{"compound": "rocksalt rubidium chloride", "system": "at 1 GPa", "expt.": "RbCl (rocksalt, Fm-3m) at ambient pressure: band gap 8.2 eV (80 K, direct, Γ15(3/2)-Γ1 interband threshold, optical absorption)", "method": "HSE06@PBE", "computed minimum direct band gap [eV]": 6.515}
{"compound": "Pt4O4SeS3", "space_group": "No. 156", "system": "2D slab, thickness 1 layer", "method": "r2SCAN+rVV10", "computed minimum direct band gap [eV]": 1.373}
{"compound": "In2Ga2SiO8", "space_group": "No. 12", "method": "PBE0@PBE", "computed minimum direct band gap [eV]": 4.300}
{"compound": "boron nitride", "space_group": "No. 216", "expt.": "BN (hexagonal (h-BN), P63/mmc): smallest direct gap 6.45 eV (film, doped, 300 K, photocurrent excitation spectroscopy)", "method": "r2SCAN+rVV10", "computed minimum direct band gap [eV]": 9.535}